DFT results

compound & symmetry & system & method & remark & result & measured \\
\hline
Fe5Sn & P-3m1 & (10-10) surface, 3.5 Å film & PBEsol & - & magnetic moment 2.22 Bohr magnetons per atom & - \\
wurtzite-derived Zn$_2$PN$_3$ & - & - & r²SCAN & - & crystal density 5.400 g/cm³; avg. NN distance r$_{NN}$ 1.756 Å; a-axis length 9.329 Å; b 5.448 Å; cell parameter along the c axis 4.931 Å; ⟨d⟩ from the P site to its 4 NNs 1.661 Å & a = 9.378, b = 5.477, c = 4.924 Å (powder X-ray diffraction, on the paper's own axes) \\
Zn$_2$Co$_2$B & P4/mbm & - & r²SCAN & - & shortest Co–B distance 1.98 Å; shortest Co–Zn distance 2.42 Å & - \\
film of L12 Ni$_3$Si(100) on tetragonal Bi$_2$OS$_2$(001) & - & - & r2SCAN+rVV10 & - & shortest interatomic distance across the interface 2.15 Å & - \\
AgNb(PO4)2 & C2/m & F on O's site, site 4i at 0.24 0 0.11, in the growth that favours it most & r2SCAN with HSE06 band edges & further charges may be stable & formation energy at the VBM for charge state -1 4.41 eV & - \\
MgCa$_{12}$Ba$_3$ & P4/mmm & - & r²SCAN & - & zz component of the Mg electric-field-gradient tensor in its principal axis system 0.44 ×10²¹ V/m²; electric field gradient asymmetry η at the magnesium nucleus 0.00; magnitude of e²qQ/h at the Mg site 2.14 MHz; highest zero-field quadrupole resonance frequency of the Mg nuclei 0.641 MHz & - \\
SnHf$_2$S$_3$Se$_3$ & R3 & - & r2SCAN+rVV10 & - & softest optical mode frequency at q = 0 (negative if unstable) 54.72 cm^-1 & - \\
melt-quenched amorphous O-Si (33.3 at.% Si, balance O) & - & Si-site Pb (Pb$_{Si}$), mean across sites & HSE06 & this method missed its lab check; a learned potential made the glass; HSE06 spreads holes too much in silica & E$_{vert}$(+1→0) referenced to the valence band maximum 2.18 eV; energy separation from the vertical +1 → 0 level up to the conduction band edge 5.31 eV; E$_{vert}$(0→-1) referenced to the valence band maximum 5.85 eV; energy separation from the vertical 0 → -1 level up to the conduction band edge 1.64 eV; E$_{vert}$(-1→0) referenced to the valence band maximum 2.58 eV; energy separation from the vertical -1 → 0 level up to the conduction band edge 4.92 eV & - \\
C7H4AsF7N4S3 & P-1 & - & r²SCAN & - & r2SCAN band gap without spin-orbit coupling 1.80 eV & - \\
junction between MgSTe (6.25% Te) and ZnCdS (50% Zn) grown on GaAs(001) & - & - & HSE06 with spin–orbit coupling & - & conduction band lineup (Zn$_{0.5}$Cd$_{0.5}$S measured from MgS$_{0.9375}$Te$_{0.0625}$) -0.943 eV; valence band lineup (MgS$_{0.9375}$Te$_{0.0625}$ measured from Zn$_{0.5}$Cd$_{0.5}$S) -0.123 eV; computed band gap of MgS$_{0.9375}$Te$_{0.0625}$ 3.631 eV; computed band gap of Zn$_{0.5}$Cd$_{0.5}$S 2.565 eV & - \\
Mo$_2$TmO$_7$F & P2/c & - & HSE06 & 4f levels left out & computed energy gap 4.39 eV & - \\
NiNa$_2$SeS & Cmc2$_1$ & - & r²SCAN & - & average Bader volume of Na 9.7 Å³; average Bader volume of Ni 16.1 Å³; average Bader volume of Se 33.5 Å³; average Bader volume of S 30.3 Å³ & - \\